When Nb3Sb (Pm-3n, Z = 2, diffraction) is measured, the conventional cell volume is 145.5 Å³.

When PbSnF4 (tetragonal, P4/nmm, Z = 2, 300 K, neutron diffraction) is measured, the conventional cell volume is 204.3 Å³.

When SrBe13 (NaZn13 type, Fm-3c, Z = 8) is measured, the conventional cell volume is 1141 Å³.

Researchers measured ZnC4N9H5 (P21/c, 76 atoms per cell, 296 K, diffraction) and found that its conventional cell volume is 889.8 Å³.